UFeSi2 [P21/m], pH: 7 by a Pourbaix diagram (r2SCAN, with tabulated energies of ions and oxides) -> Gibbs free energy relative to the stable Pourbaix phases at 0 V and pH 7 3.15 eV per atom, proportion of atoms other than O and H forming aqueous or gaseous species at 0 V and pH 7 75 %, V(O-containing solid products)/V(parent) at pH 7, E = 0 V 0.6
NaCa2MgPd2Cd4 [P4/mbm], pH: 7 by a Pourbaix diagram (r2SCAN, with tabulated energies of ions and oxides) -> Gibbs free energy relative to the stable Pourbaix phases at 0 V and pH 7 1.55 eV per atom, proportion of atoms other than O and H forming aqueous or gaseous species at 0 V and pH 7 60 %, V(O-containing solid products)/V(parent) at pH 7, E = 0 V 0.0